Calculated properties

| compound | symmetry | system | measured | functional | result |
|---|---|---|---|---|---|
| zinc-blende CdS | F-43m | +2.4% biaxial strain in the (001) plane, other dimensions held | - | Stillinger-Weber (force field) | E_strained − E_unstrained 12.49 meV atom⁻¹; mean in-plane stress (negative in compression) 3.215 GPa |
| Ca3Al2Si2 | #71 | - | a = 4, b = 4.576, c = 18.24 Å (diffraction, on the paper's own axes) | r2SCAN | density 2.229 g/cm3; mean nearest-neighbor separation 2.780 Å; unit cell dimension a 4.084 Å; b-axis length 4.554 Å; c-axis length 18.46 Å; mean distance between the Ca site and its first-shell neighbors 3.253 Å |